At the MACE-MPA-0 (machine-learned potential) level, scheelite-type strontium tungstate shows a volume of 15 Å^3/atom.

According to PET-OMAD-S (machine-learned potential), In2GaN3 (I4/mmm) has a volume of 12 Å^3/atom.

According to r2SCAN+rVV10, thallium hafnium chloride (Fm-3m) has a volume of 27 Å^3/atom.

At the GGA-PBEsol level, GeSi2O6 (C222) shows a volume of 15 Å^3/atom.

When ScAuGe (P63mc) is measured, the volume is 18.34 Å³/atom (diffraction). At the GGA-PBEsol level, ScAuGe (P63mc) shows a volume of 18 Å^3/atom.

Experimentally, PbCl2 (Pnma) has a volume of 25.91 Å³/atom (diffraction). According to GGA-PBEsol, lead dichloride (Fm-3m) has a volume of 28 Å^3/atom.

According to r²SCAN, Li2PdF5 (Cc) has a volume of 13 Å^3/atom.

At the GGA-PBE level, NiRhAl2 (P4/mmm) shows a volume of 13 Å^3/atom.

As measured, unstrained CaS (Fm-3m) has a volume of 23.03 Å³/atom (diffraction). At the PBE+D4 level, NaCl-type calcium sulphide (+1% [001] uniaxial strain) shows a volume of 23 Å^3/atom.

According to r²SCAN, Ag2TaNbO6 (C2/m) has a volume of 14 Å^3/atom.

At the r2SCAN+U level, Co2F7 (P-1) shows a volume of 12 Å^3/atom.

Experiment gives Sn (I41/amd) a volume of 27.05 Å³/atom (diffraction). At the optB88-vdW level, hcp tin (P63/mmc) shows a volume of 28 Å^3/atom.

At the GGA-PBE level, ThNb2Si2C (P4/mmm) shows a volume of 17 Å^3/atom.

In the lab, CsSbF6 (R-3) shows a volume of 18.62 Å³/atom (diffraction). According to SevenNet-0+D3(BJ) (machine-learned potential), cesium hexafluoroantimonate (R-3) has a volume of 18 Å^3/atom.

In experiments on BaAgP (P63/mmc), the volume is 25.76 Å³/atom (diffraction). According to r²SCAN, BaAgP (P63/mmc) has a volume of 26 Å^3/atom.

Experimentally, MgVO3 (Cmmm) has a volume of 13.88 Å³/atom (diffraction). At the r²SCAN level, MgVO3 (Pnma) shows a volume of 9 Å^3/atom.

Experiment gives BaSiN2 (Cmce) a volume of 15.09 Å³/atom (150 K, diffraction). At the r²SCAN level, BaSiN2 (Cccm) shows a volume of 16 Å^3/atom.

Measurements on unstrained TiAg (P4/mmm) find a volume of 17.17 Å³/atom (diffraction). At the revPBE level, γ-CuTi-type TiAg (biaxial ε∥ = +1.5%, (001) plane) shows a volume of 18 Å^3/atom.

Experiment gives SnTaS2 (P63/mmc) a volume of 20.49 Å³/atom (diffraction). At the vdW-DF-cx level, SnTaS2 (P63/mmc) shows a volume of 21 Å^3/atom.

At the r²SCAN level, KFeNiAs2 (I-4m2) shows a volume of 21 Å^3/atom.

According to GGA-PBEsol, HfRe (Pm-3m) has a volume of 17 Å^3/atom.

According to r2SCAN+rVV10, ThZrCl8 (C2) has a volume of 27 Å^3/atom.

According to r²SCAN, KMo2Cl5F2 (C2) has a volume of 22 Å^3/atom.

In the lab, LiNbO2 (P63/mmc) at ambient pressure shows a volume of 9.66 Å³/atom (diffraction). According to GGA-PBEsol, LiNbO2 (P63/mmc) (at 8 GPa) has a volume of 9 Å^3/atom.

Experiment gives KBrF4 (I4/mcm) a volume of 17.61 Å³/atom (diffraction). According to LDA, KBrF4 (I4/mcm) has a volume of 16 Å^3/atom.

According to PET-OMat-S (machine-learned potential), In2Ag3Sn2 (C2/m) has a volume of 23 Å^3/atom.

As measured, Y2S3 (P21/m) has a volume of 23.57 Å³/atom (293 K, diffraction). At the r²SCAN level, δ-yttrium sesquisulfide shows a volume of 24 Å^3/atom.

In experiments on AlSbI6 (C2/m), the volume is 43.04 Å³/atom (diffraction). According to r2SCAN+rVV10, AlSbI6 (C2/c) has a volume of 45 Å^3/atom.

As measured, As2Te3 (C2/m) has a volume of 28.45 Å³/atom (diffraction). At the vdW-DF3-opt2 level, beta-arsenic(III) telluride shows a volume of 28 Å^3/atom.

At the r2SCAN+rVV10 level, InTe2 (P-3m1) shows a volume of 30 Å^3/atom.

In experiments on PdSi (Pnma), the volume is 14.51 Å³/atom (diffraction). According to GGA-PBEsol, MnP-type palladium monosilicide (Pnma) has a volume of 15 Å^3/atom.

According to GGA-PBE, BeZnS2 (P-4m2) (-3.6% [001] uniaxial strain) has a volume of 17 Å^3/atom.